Simulation summary

At the MACE-MPA-0+D3(BJ) (machine-learned potential) level, yttrium scandium aluminum sulfide (Y2ScAlS6) (space group No. 146) shows a c44 of 36.06 GPa, a Voigt-Reuss-Hill Poisson ratio ν_VRH of 0.337, a longitudinal acoustic velocity (polycrystalline average) of 5.884 km s⁻¹, a shear sound speed (polycrystalline) of 2.921 km s⁻¹ and a θ_D from the mean sound velocity of 353.0 K.

According to r²SCAN, zirconium nitride (Zr3N) (space group No. 182) has a c44 of 65.52 GPa, a Voigt-Reuss-Hill Poisson ratio ν_VRH of 0.298, a longitudinal acoustic velocity (polycrystalline average) of 5.934 km s⁻¹, a shear sound speed (polycrystalline) of 3.182 km s⁻¹ and a θ_D from the mean sound velocity of 401.4 K.

At the MACE-MPA-0 (machine-learned potential) level, tantalum rhodium silicide (Ta4RhSi) (space group No. 97) shows a c44 of 75.02 GPa, a Voigt-Reuss-Hill Poisson ratio ν_VRH of 0.364, a longitudinal acoustic velocity (polycrystalline average) of 5.075 km s⁻¹, a shear sound speed (polycrystalline) of 2.349 km s⁻¹ and a θ_D from the mean sound velocity of 307.6 K.

At the optB86b-vdW level, bcc elemental lithium (remark: from a calculation that gave no moduli) shows a c44 of 10.8 GPa and a c66 of 10.8 GPa. Experimentally, Li (Im-3m) has a C44 of 9.9 GPa.

According to PET-OMat-S (machine-learned potential), Sr4N2HI (space group No. 166) has a c44 of 23.03 GPa, a Voigt-Reuss-Hill Poisson ratio ν_VRH of 0.207, a longitudinal acoustic velocity (polycrystalline average) of 4.067 km s⁻¹, a shear sound speed (polycrystalline) of 2.471 km s⁻¹ and a θ_D from the mean sound velocity of 282.7 K.

According to GFN1-xTB (tight binding), Ga2AlPAs2 (space group No. 119) has a c44 of 39.10 GPa, a Voigt-Reuss-Hill Poisson ratio ν_VRH of 0.288, a Vickers hardness H_V from an empirical formula of 4.734 GPa, a longitudinal acoustic velocity (polycrystalline average) of 4.981 km s⁻¹, a shear sound speed (polycrystalline) of 2.719 km s⁻¹ and a θ_D from the mean sound velocity of 319.0 K.

At the SevenNet-0 (machine-learned potential) level, SrTl2Se2O8 (space group No. 166) shows a c44 of 2.98 GPa, a Voigt-Reuss-Hill Poisson ratio ν_VRH of 0.392, a longitudinal acoustic velocity (polycrystalline average) of 1.798 km s⁻¹, a shear sound speed (polycrystalline) of 0.757 km s⁻¹ and a θ_D from the mean sound velocity of 97.06 K.

According to r²SCAN, SrCaY4O8 (space group F-43m) has a c44 of 58.44 GPa, a Voigt-Reuss-Hill Poisson ratio ν_VRH of 0.333, a longitudinal acoustic velocity (polycrystalline average) of 6.322 km s⁻¹, a shear sound speed (polycrystalline) of 3.161 km s⁻¹ and a θ_D from the mean sound velocity of 416.3 K.

At the PET-MAD-S 1.6+D3(BJ) (machine-learned potential) level, LaHCl2 (space group No. 160) shows a c44 of 7.44 GPa and a Voigt-Reuss-Hill Poisson ratio ν_VRH of 0.221.

At the PET-OMat-S (machine-learned potential) level, CaIr2SiGe (space group No. 107) shows a c44 of 64.98 GPa, a Voigt-Reuss-Hill Poisson ratio ν_VRH of 0.252, a longitudinal acoustic velocity (polycrystalline average) of 4.781 km s⁻¹, a shear sound speed (polycrystalline) of 2.752 km s⁻¹ and a θ_D from the mean sound velocity of 349.6 K.

At the SevenNet-l3i5 (machine-learned potential) level, Zr2CB (space group P4mm) shows a c44 of 85.60 GPa, a Voigt-Reuss-Hill Poisson ratio ν_VRH of 0.249, a longitudinal acoustic velocity (polycrystalline average) of 7.745 km s⁻¹, a shear sound speed (polycrystalline) of 4.475 km s⁻¹ and a θ_D from the mean sound velocity of 615.0 K.

At the MACE-MPA-0 (machine-learned potential) level, Nb3Ag2 intermetallic (space group No. 139) shows a c44 of 59.45 GPa, a Voigt-Reuss-Hill Poisson ratio ν_VRH of 0.340, a longitudinal acoustic velocity (polycrystalline average) of 4.554 km s⁻¹, a shear sound speed (polycrystalline) of 2.241 km s⁻¹ and a θ_D from the mean sound velocity of 284.9 K.

According to MACE-MPA-0 (machine-learned potential), Sc2TeS (space group P63/mmc) has a c44 of 64.98 GPa, a Voigt-Reuss-Hill Poisson ratio ν_VRH of 0.227, a longitudinal acoustic velocity (polycrystalline average) of 5.426 km s⁻¹, a shear sound speed (polycrystalline) of 3.227 km s⁻¹ and a θ_D from the mean sound velocity of 384.2 K.

At the r²SCAN level, silver lead manganese chloride (Ag2PbMnCl6) (space group No. 148) shows a c44 of 10.30 GPa, a highest spin moment of any atom of 4.569 Bohr magnetons, a Voigt-Reuss-Hill Poisson ratio ν_VRH of 0.370, a longitudinal acoustic velocity (polycrystalline average) of 3.161 km s⁻¹, a shear sound speed (polycrystalline) of 1.436 km s⁻¹ and a θ_D from the mean sound velocity of 162.7 K.

At the PET-OMat-S (machine-learned potential) level, Ni8AgAl3 (space group P-6m2) shows a c44 of 16.81 GPa, a Voigt-Reuss-Hill Poisson ratio ν_VRH of 0.383, a longitudinal acoustic velocity (polycrystalline average) of 5.381 km s⁻¹, a shear sound speed (polycrystalline) of 2.342 km s⁻¹ and a θ_D from the mean sound velocity of 343.6 K.

According to PET-OMAD-S+D3(BJ) (machine-learned potential), Ba4AsTe2Br (space group No. 139) has a c44 of 10.44 GPa, a Voigt-Reuss-Hill Poisson ratio ν_VRH of 0.265, a longitudinal acoustic velocity (polycrystalline average) of 3.287 km s⁻¹, a shear sound speed (polycrystalline) of 1.858 km s⁻¹ and a θ_D from the mean sound velocity of 182.8 K.